According to DFT-r2SCAN, Nb4Re (R-3m) has a Nb-4d N(EF) per eV per Nb atom of 0.70 and a Re-5d N(EF) per eV per Re atom of 0.27.

According to DFT-r2SCAN, the (011) surface of W26C27 (Amm2) has a specific surface energy of 3.34 J m⁻².

According to r2SCAN with HSE06 band edges, Mn on Mg's site in BaMgO2 (P4/nmm) has a charge-state transition level (2+/3+) under the CBM of 3.91 eV, a charge-state transition level (1+/2+) referenced to the VBM of 1.59 eV, a charge-state transition level (1+/2+) under the CBM of 2.60 eV, a charge-state transition level (0/1+) referenced to the VBM of 3.00 eV and a charge-state transition level (0/1+) under the CBM of 1.19 eV.

According to r2SCAN shifted to the HSE06 gap, K2TaH7 (potassium tantalum hydride) (C2/c, no. 15) has a static index of refraction (electronic only) of 1.94, a high-frequency relative permittivity of 3.75, a refractive index at 589 nm of 2.01, a birefringence in the long-wavelength limit of 0.189, a double refraction for 589 nm light of 0.273 and a Vd of 16.

At the r2SCAN-L level, PdPt2Sb2 (palladium platinum antimonide) (R-3m, no. 166) (-2% uniaxial strain along [1-100]) shows a theoretical band gap of 0.00 eV.

According to r2SCAN with HSE06's shift, melt-quenched amorphous 72.1In2O3·19.8ZnO·8.1Al2O3 (remark: a learned potential made the glass) has a refractive index at 633 nm of 2.106.

According to DFT-r2SCAN, Cs3Ag2I (P4/mmm) (+1.5% uniaxial strain along [100]) has an elastic strain energy of 0.422 meV/atom and a uniaxial stress (tension positive) of 0.223 GPa.

At the HSE06+SOC level, Si1−xGex (x = 0.875)/In0.375Al0.5Ga0.125As0.25P0.75, (110) orientation, at the in-plane lattice constant of Ge shows a valence-band edge of Si0.125Ge0.875 above that of In0.375Al0.5Ga0.125As0.25P0.75 of 1.09 eV, a theoretical Eg(Si0.125Ge0.875) of 0.767 eV and a theoretical Eg(In0.375Al0.5Ga0.125As0.25P0.75) of 2.06 eV.

According to r2SCAN+SOC, holes in Ti2FeNiSb2 (titanium iron nickel antimonide) (R3m, no. 160) (remark: The undoped crystal's own electrons and holes change the coefficient by 10 μV/K or more up to 10¹⁹ per cm³ at 900 K, and the second set's often at heavier doping and lower temperature too. Those values hang on the gap, and on giving electrons and holes the same relaxation time. HSE06 gives these bands a gap of 1.50 eV) has a peak τ-scaled power factor σS²/τ at 300 K under the constraint abs(S) ≥ 100 μV K⁻¹ of 16 ×10¹⁰ W/(m K² s).

At the DFT-r2SCAN level, lithium tantalate (P4mm, no. 99) shows an energy above hull (E_hull) of 93 meV/atom, an atomization energy per atom of 6.46 eV atom⁻¹, a D_calc of 6.35 g/cm^3 and a ΔHf (incl. SOC) of -2.850 eV atom⁻¹. When LiTaO3 (R3c) is measured, the density is 7.454 g/cm³. When LiTaO3 (rhombohedral, R3c) is measured, the formation enthalpy is -1416 kJ/mol (powder, 298 K, oxide melt solution calorimetry with thermochemical cycle).

According to r2SCAN+rVV10, NbP2S6 (P1) has a mh* at 22° from [10−1] of 3.2 m0, a hole effective mass at 10° from the b axis of 5.4 m0 and a mh* at 12° from [1−11] of 8.7 m0.

According to DFT-r2SCAN, the Ca-Ir-Zn-Ga compound CaIrZnGa (Cmc2_1, no. 36) has a volume-normalised absorption cross-section of a small spherical particle in water over 400–700 nm of 19 μm²/μm³ and a volume-normalised absorption cross-section of a small spherical particle in water over 700–1350 nm of 5.7 μm²/μm³.

At the r2SCAN with HSE06 band edges level, La on Sr's site in Sr3WO6 (P21/c) (site 2a at 0 0 0, in the growth that favours it most) (remark: further charges may be stable) shows a formation energy with the Fermi level at midgap of -1.04 eV.

According to DFT-r2SCAN, BaAg2Sn (R-3m) has a spectral width of the hyperbolic regime of 0.00 eV and a mean imaginary dielectric constant ε₂ due to interband transitions at wavelengths of 800 to 2500 nm of 23.

According to DFT-r2SCAN, NH4RbBr2 (I4_1/amd, no. 141) has an electric field gradient (EFG) Vzz at rubidium nuclei of 1.47 ×10²¹ V/m², an EFG asymmetry parameter η at the Rb site of 0.00, a Rb quadrupolar coupling constant CQ (absolute value) of 4.74 MHz, a highest Rb NQR frequency of 2.37 MHz, an electric field gradient (EFG) Vzz at nitrogen nuclei of -0.26 ×10²¹ V/m² and an EFG asymmetry parameter η at the N site of 0.00.

According to r2SCAN+rVV10, In2TaF8 (indium tantalum fluoride) (P-1, no. 2) has a Bader volume averaged over In sites of 20.9 Å3, a Bader volume averaged over Ta sites of 8.6 Å3 and a Bader volume averaged over F sites of 15.0 Å3.